* RbMn3CrO8 [P-3m1]: r²SCAN+rVV10 volume per atom 14.7 Å3/atom
* zinc-blende BP [F-43m]: GFN1-xTB (tight binding) volume per atom 12.0 Å3/atom [expt.: volume 11.77 Å³/atom (diffraction)]
* TaWSi [#156], constrained to the TaNbSi lattice: PBEsol phonon-limited in-plane resistivity ρ$_{ab}$ at 300 K 36.02 μΩ cm, 300 K lattice-scattering resistivity along c 36.82 μΩ cm, dimensionless electron–phonon coupling λ$_{el}$-ph 1.035, electron mean free path at 300 K 3.141 nm
* In$_{2}$GaAl$_{3}$N$_{6}$ [#8], C incorporated on the N sublattice (CN) (next to 3 Al and 1 In), 1 out of 18: r²SCAN+D4 total spin magnetic moment of the cell 1 μ_B, max. atomic spin moment m$_{s}$ 0.352 μ_B
* PaRu$_{2}$Ga [#123]: r2SCAN volume per atom 16.5 Å3/atom
* Y3Mg2Sn3 [P63/mcm]: r2SCAN enthalpy of formation -0.61 eV/atom
* NaTmHg2Tl4 [P4/mmm]: r2SCAN mass density 11.48 g/cm3, energy relative to the most stable decomposition products 67 meV/atom, N(E$_{F}$) 0.45 per eV per atom
* LiMgGa [#189]: PBE enthalpy of formation -0.23 eV/atom
* CaAl2Si2-type BaMg$_{2}$As$_{2}$ [#164]: r²SCAN+rVV10 volume per atom 26.7 Å3/atom
* MgPtCd$_{2}$ [#225]: r2SCAN optical transmission window width above the lowest-energy plasmon 0.00 eV, hyperbolic window width ΔE 0.00 eV, metric chroma (C*) 27, CIE L* 70, a* 26, CIE 1976 colour parameter b* -7
* Rh [Fm-3m]: PBE volume per atom 14.1 Å3/atom [expt.: volume 13.75 Å³/atom (diffraction)]
* Hg$_{3}$As$_{4}$O$_{12}$ [#162]: DD-r²SCANH with spin-orbit coupling theoretical electronic band gap 3.33 eV
* Sn$_{2}$SiGeO$_{8}$ [#1]: PBEsol mass density 4.457 g/cm3, mean distance to the closest neighbouring atom 1.785 Å, lattice constant a 4.151 Å, unit-cell parameter b 5.156 Å, c-axis length 8.116 Å, average nearest-neighbor distance around Si (CN = 4) 1.645 Å
* cubic cesium germanium iodide [#221]: AM05 harmonic mean of the directional hole effective masses 0.039 m_e
* InPaF8 [P-4]: HSE06 theoretical electronic band gap 6.28 eV
* Li$_{7}$Zr$_{2}$Tl$_{3}$ [#139]: r2SCAN enthalpy of formation -0.12 eV/atom
* Al$_{2}$SeS$_{2}$ [#109]: HSE06+D3 theoretical lowest direct bandgap 3.82 eV, mass density 2.84 g/cm3, energy relative to the most stable decomposition products 65 meV/atom
* ordered Hf$_{0.75}$Zr$_{0.25}$Se$_{2}$ [#10], isolated sheet, 1 ML: PBE+D3(BJ) cleavage energy E$_{cl}$ 0.44 J/m2
* LiInH$_{4}$ [#88]: r²SCAN+rVV10 mass density 3.18 g/cm3, energy relative to the most stable decomposition products 154 meV/atom, crystal binding energy relative to isolated atoms 2.28 eV/atom
* ordered Si$_{0.5}$Sn$_{0.5}$ [#187]: PBEsol compression modulus 62 GPa
* Ba3SnSe3S [R3m]: r2SCAN volume per atom 34.7 Å3/atom
* zinc-blende gallium phosphide [#216]: LAK volume per atom 21.0 Å3/atom [expt.: volume 20.24 Å³/atom (diffraction)]
* CuAu-ordered In$_{0.5}$Ga$_{0.5}$P: PBEsol mass density 4.522 g/cm3, mean distance to the closest neighbouring atom 2.417 Å, average nearest-neighbor distance around Ga (CN = 4) 2.382 Å, average nearest-neighbor distance around In (CN = 4) 2.522 Å
* LaYCu$_{4}$ [#191]: r2SCAN enthalpy of formation -0.21 eV/atom